## BaTiO3 (P4mm, 403 K): Latent heat absorbed when BaTiO3 goes from tetragonal (P4mm) to cubic (Pm-3m) at the Curie point: lower end of the measured range of 196-209 J/mol
Measured results
value: 196 J/mol

## Co (Fm-3m): Heat of solution of Cr in fcc Co in the dilute limit, per mole of Cr, at 1580-1790 K (negative = exothermic): the first coefficient C1 of the sub-regular fit H_mix = x(1-x)(C1 + C2 x) to mass-spectrometric data on fcc Co-Cr alloys, x being the Cr fraction and C2 = -26500 J/mol
Measured results
value: -10600 J/mol

## Cr (Im-3m, 1725 K): Maximum molar enthalpy of mixing of the bcc Cr-Fe solid solution, at 53.1 at.% Cr (46.9 at.% Fe) and 1725 K; positive is endothermic
Measured results
value: 4780 J/mol